Simulation summary

When ClF3 (space group Pnma, orthorhombic) is calculated with DFT-HSE06, the calculated min. direct gap is 4.94 eV.
When valence-band holes in β-PtO2 is calculated with r²SCAN+SOC (remark: The undoped crystal's own electrons and holes change the coefficient by 10 μV/K or more up to 10¹⁸ per cm³ at 600 K and up to 10²⁰ at 900 K, and the second set's often at heavier doping and lower temperature too. Those values, of which some even have their sign reversed, hang on the gap, and on giving electrons and holes the same relaxation time. r2SCAN usually makes a gap too narrow. HSE06 gives these bands a gap of 2.04 eV), the S (600 K, doping 1e+18 cm⁻³) is 638 μV/K, the S (600 K, doping 1e+19 cm⁻³) is 613 μV/K, the S (600 K, doping 1e+20 cm⁻³) is 418 μV/K and the S (600 K, doping 1e+21 cm⁻³) is 226 μV/K.
When LiAl(PO4)(OH) (space group P-1) is calculated with r²SCAN+SOC, the r2SCAN band gap with spin-orbit coupling is 6.75 eV.
When CaCoOS (space group P63mc) (at 300 K) is calculated with DFT-r2SCAN, the third- to second-order force ratio F3/F2 in percent at classical thermal displacements is 20, the % of heat-carrying phonon scattering from 4ph processes is 8 and the percent of lattice heat conduction due to interband phonon tunneling is 1.
We ran DFT-r2SCAN on BaMgH3F (space group Cmcm) and found that its average Bader charge of Ba is 1.52 e, its average Bader charge of Mg is 1.70 e, its average Bader charge of H is -0.76 e and its average Bader charge of F is -0.93 e.
When rhombohedral ScCl3(0001) grown on rhombohedral NaBiO3(0001) is calculated with r²SCAN+rVV10 with HSE06 band edges, the valence-band offset (ScCl3 minus NaBiO3) is -1.65 eV and the conduction-band offset (ScCl3 minus NaBiO3) is 0.866 eV.
We ran r²SCAN+U on MgMnB2O5 (space group P-1, triclinic) and found that its net spin moment is 0.00 μB per atom.
We ran DD-RSH-CAM on MgSiO3 (space group Pbcn, orthorhombic) and found that its calculated lowest direct band-to-band transition energy minus band gap in DD-RSH-CAM is 0.00 eV.
When Rb2WCl2F4 (space group C2/m) is calculated with r²SCAN+U, the maximum sphere-projected spin moment is 0.90 μB.
We ran DFT-PBEsol on ScPdGa (space group P-62m) and found that its density of states within about 0.2 eV of the Fermi energy is 0.676 states/eV per atom.
We ran r²SCAN+rVV10 on Ba2CuNpS5 (space group Cmc21, orthorhombic) and found that its E_hull is 56 meV per atom, its atomisation energy per atom is 5.00 eV per atom, its density is 5.36 g cm⁻³ and its formation energy with SOC is -1.793 eV per atom.
When Pb2Cd2SSe3 (space group P3m1) is calculated with GLLB-SC, the effective mass of electrons is 0.42 mₑ.
When Sc2TiPt2In3 (space group Amm2) is calculated with DFT-r2SCAN, the ΔEf is -0.85 eV per atom.
We ran r²SCAN with HSE06 band edges on O_{i} in Ag2SeO3 (space group P21/c, monoclinic) (atomic chemical potentials pinned by the products of host decomposition) (remark: further charges may be stable) and found that its formation energy (EF = Eg/2) is 1.27 eV.
When BaGaAlTe4 (space group P4/nbm, tetragonal) is calculated with DFT-PBEsol, the lowest zone-center optical phonon frequency (negative if imaginary) is 27.57 cm⁻¹.
We ran DFT-r2SCAN on TlPu(SO4)2 (space group C2/m, monoclinic) and found that its effective mass of electrons is 14.00 mₑ.
We ran DFT-r2SCAN on YIrC (space group P42/mmc, tetragonal) and found that its DOS at EF is 0.39 per eV per atom.
We ran DFT (LDA) on InSbSe3 (space group Cmc21) and found that its calculated minimum direct band gap is 0.964 eV. Experimentally, InSbSe3 (Pnma) has a band gap of 0.92 eV (optical measurement).
We ran r²SCAN+rVV10 on orthorhombic MoTe2 and found that its bulk modulus B is 40 GPa. When MoTe2 (P63/mmc) is measured, the bulk modulus is 39.41 GPa (powder, synchrotron X-ray diffraction in a diamond anvil cell).
When a-NbLaTeOx (Nb:La:Te = 16:14:70) is calculated with r²SCAN+rVV10 (remark: a learned potential made the glass), the density is 5.414 g cm⁻³, the elastic modulus is 51.862 GPa, the mean coordination of the cations is 4.915, the mean nearest-neighbour bond distance is 2.104 Å and the formation energy per atom is -1.789 eV per atom.
We ran r²SCAN+rVV10 on Tl3SbS4 (space group P-1) and found that its modulus of elasticity in shear is 9.8 GPa, its Young's modulus E is 25.8 GPa, its Poisson's ratio is 0.31, its density is 6.51 g cm⁻³, its bulk modulus is 22.6 GPa and its universal elastic anisotropy index is 0.74. In experiments on Tl3SbS4 (P1), the density is 6.45 g/cm³ (X-ray density, X-ray diffraction).
When Zr4Zn2O (space group Fd-3m, cubic) is calculated with r²SCAN, from the optical spectrum, the plasma frequency ωp of the free electrons is 1.57 eV.
When KSnCl3 (space group R3c, rhombohedral) is calculated with r²SCAN+rVV10, the EFG Vzz (Cl) is 10.9 ×10²¹ V/m², the (Vxx − Vyy)/Vzz at the Cl site is 0.19, the size of the Cl NMR quadrupolar coupling CQ is 21.5 MHz and the maximum chlorine nuclear quadrupole resonance (NQR) frequency is 10.8 MHz.
When MgIr3Ga2 (space group P4/mmm) is calculated with DFT-r2SCAN, the Re(ε) at 633 nm is 1.7 and the ε″(633 nm) is 15.
When Al3UMo4O20 (space group P-1, triclinic) is calculated with r²SCAN+U (remark: the magnetic order is undecided), the maximum atomic magnetic moment μ_max is 0.73 μB, the μ0M is 0.00 T and the energy gain of the FM state over the most stable alternative spin configuration is -1 meV per magnetic atom.
When BaLaON (space group Pmc21, orthorhombic) is calculated with DFT-r2SCAN, the a-axis electron effective mass is 0.39 mₑ, the effective electron mass in the c direction is 0.46 mₑ and the effective mass of electrons along the crystallographic b axis is 0.46 mₑ.
We ran DFT-r2SCAN on CaAu9Bi2 (space group P63/mmc) and found that its 450 nm reflectance is 51 %, its 550 nm reflectance is 54 %, its 633 nm reflectance is 58 % and its 650 nm reflectance is 58 %.
When Ni2GaSi3 (space group C2221) is calculated with DFT-r2SCAN, the wavelength of the reflectance dip is 550 nm and the R at the reflectance dip is 47 %.
We ran DFT-r2SCAN on Mn3Pt4Cu (space group Pmmm, orthorhombic) and found that its density of states at the Fermi level with spin-orbit coupling is 0.24 per eV per atom and its binding energy per atom relative to free atoms (SOC included) is 4.88 eV per atom.
We ran r²SCAN+rVV10 on TlIrCl6 (space group R-3m, rhombohedral) and found that its ΔEf is -0.79 eV per atom.
We ran DFT-r2SCAN on LaMg2Au2Ge2 (space group R-3m) and found that its modulus of elasticity in shear is 39.4 GPa, its Young's modulus E is 102 GPa, its Poisson's ratio is 0.30, its density is 8.50 g cm⁻³, its bulk modulus is 81.5 GPa and its universal elastic anisotropy index is 3.6.
We ran HSE06+SOC on In2Te5(I) and found that its intrinsic carrier conc. (T = 600 K) is 5.2e+14 cm⁻³ and its intrinsic carrier conc. (T = 900 K) is 6.1e+16 cm⁻³.